Calculated properties

C10H14CuIS2 (C2/m) by r2SCAN+rVV10 -> calculated Eg (direct) 2.21 eV, calculated electronic band gap Eg with SOC included 2.13 eV
Co2Ni3Cu intermetallic (P-3m1), (0001) facet, 6.1 Å thin film by r2SCAN+rVV10 -> total magnetic moment per atom 1.0 Bohr magnetons per atom
zinc vanadium selenide (ZnV2Se4) (C2/m), +1% biaxial strain parallel to (001) by PET-OMAD-S (machine-learned potential) -> elastic strain energy 1.540 meV/atom, avg. in-plane stress (+ = tension) 1.376 GPa
sodium titanium selenide (NaTiSe2) (R-3m), double counting: fixed, bands: pbesol, kelvin: 600 by PBEsol+DMFT at 600 K with a fixed double counting, paramagnetic -> DMFT spectral gap in the paramagnetic state 0.0 eV, m*/m_band (DMFT) 1.74, DMFT Sommerfeld coefficient per mole of formula units 19.0 mJ/(mol K²), largest long-lived local moment along one axis in paramagnetic DMFT 0.60 Bohr magnetons, largest equal-time local moment ⟨m_z²⟩^(1/2) from dynamical mean-field theory (DMFT) 1.58 Bohr magnetons
Hf2GaAl3 (R-3m) by r²SCAN -> Hf 5d orbital occupancy per atom 3.2, Hf 5d-band center vs. EF (occupied states) -2.09 eV, Ga 4s orbital occupancy per atom 0.9, Ga 4s-band center vs. EF (occupied states) -7.69 eV, Ga 4p orbital occupancy per atom 2.4, Ga 4p-band center vs. EF (occupied states) -4.24 eV
B2BaNa2O6Sr (Cm) by WC -> ΔHf -2.8 eV/atom
Y3PtZn2 intermetallic (P4/mmm) by GGA-PBEsol (remark: without LO-TO splitting) -> highest optical phonon frequency at Γ 186 1/cm
strontium lanthanum tantalum oxide (Sr2LaTaO6) (P21/c), electrons in the conduction band by r2SCAN + spin-orbit coupling -> maximum PF/τ at 300 K 14 ×10¹⁰ W/(m K² s), maximum PF/τ at 600 K 33 ×10¹⁰ W/(m K² s), maximum PF/τ at 900 K 46 ×10¹⁰ W/(m K² s)
As2K3O8Y (P-3m1) by r²SCAN -> mean Bader charge on potassium atoms 0.87 e, mean Bader charge on yttrium atoms 2.31 e, mean Bader charge on arsenic atoms 2.82 e, mean Bader charge on oxygen atoms -1.32 e
MgAgAuAl intermetallic (F-43m) by r²SCAN -> ε1 at 633 nm -0.68, dielectric loss factor ε″ at 633 nm wavelength 32
skutterudite cobalt triarsenide, hole carriers by HSE06 + spin-orbit coupling -> maximum PF/τ at 300 K 1.3 ×10¹⁰ W/(m K² s), maximum PF/τ at 600 K 3.8 ×10¹⁰ W/(m K² s), maximum PF/τ at 900 K 7.0 ×10¹⁰ W/(m K² s)
BaCu2O10PtSr2Y2 (Cm) by r2SCAN+U+rVV10 -> shear modulus 54 GPa, Young modulus 141 GPa
indium tin telluride (In2SnTe) (I-42d) by r2SCAN+rVV10 -> theoretical density 5.51 g/cm^3, energy relative to competing phases 21 meV/atom, cohesion energy 3.02 eV/atom
ZrCu3Zn intermetallic (P21/m) by r²SCAN -> unscreened Drude plasma frequency ħω_p 3.85 eV, lowest unscreened intraband plasma energy over electric-field directions 2.89 eV, energy of the lowest plasmon mode 13.79 eV, localised surface plasmon Q factor (−ε1/ε2) for 633 nm light 0.30, solar absorptance of an opaque sample 38 %, visible light transmittance of a 10 nm film 27 %
amorphous Ge17S51Te32 by r²SCAN (remark: a learned potential made the glass) -> static relative permittivity εr 12.439
Heusler GaMn2V by SCAN -> spin moment per Mn atom 3.31 Bohr magnetons, spin moment per V atom 1.95 Bohr magnetons; vs measured: ordered moment 1.28 μB (for Mn, with roughly 8% anti-site disorder, at 6 K, by neutron diffraction), ordered moment 0.7 μB (for V, with roughly 8% anti-site disorder, at 6 K, by neutron diffraction)
Hf5Mn4Pt (P4/mmm) by r²SCAN -> plasma frequency 3.28 eV, Fermi velocity vF (rms) 2.99 ×10⁵ m/s, electrical resistivity times electron MFP 15.4 ×10⁻¹⁶ Ω m², lowest plasma frequency ωp 1.48 eV, maximum Drude plasma frequency 3.88 eV, ρ0λ along the best axis 11.2 ×10⁻¹⁶ Ω m²
lithium barium tin oxide (Li2BaSnO4) (I-42m) by GGA-PBEsol -> C33 98.53 GPa, C44 25.25 GPa, Poisson's ratio (Voigt–Reuss–Hill average) 0.315, polycrystalline longitudinal elastic wave velocity vl 4.800 km/s, transverse wave speed cT in a polycrystalline solid 2.493 km/s, Debye temperature from elastic constants 346.4 K
zirconium niobium nitride (Zr3Nb3N4) (R32) by HSE -> electronic density of states near the Fermi level (within about 0.2 eV) 0.381 states/eV per atom
BaRh2In2 intermetallic (I4/mmm) by r²SCAN -> average volume per atom 24 Å³/atom
magnesium pyrovanadate (P-1), H interstitial by HSE -> ZPL for capture of a valence-band hole (initial charge state 0) 2.55 eV, structural relaxation energy after a defect of charge 0 captures a hole 1.22 eV, avg. phonon energy (h⁺ capture at q = 0) 82 meV, lower limit of the Huang-Rhys parameter for hole capture at q = 0 14.9, classical barrier height Eb for nonradiative h⁺ capture at q = 0 0.36 eV, emission peak energy for radiative hole capture in charge state 0 1.33 eV
BiCs2O8PW (Ibca) by r2SCAN shifted to the HSE06 gap -> n∞ 1.80, ion-clamped dielectric constant 3.26, index of refraction n for 589 nm light 1.83, birefringence in the long-wavelength limit 0.036, birefringence Δn at 589 nm 0.038, Abbe no. 38
zinc telluride (F-43m), vacancy–Al defect pair (V_Te–Al_Zn) by HSE (remark: the host may rearrange around Al_Zn–v_Te(-1); Al_Zn–v_Te can rearrange into a lower defect) -> spin magnetic moment in the -1 charge state 0 Bohr magnetons
strontium manganese oxide (Sr2MnO3) (Immm), ε_[010] = -1%, uniaxial by r²SCAN -> longest O–X distance (X = first-shell neighbor) 1.962 Å, strain averaged over the two transverse directions 0.268 %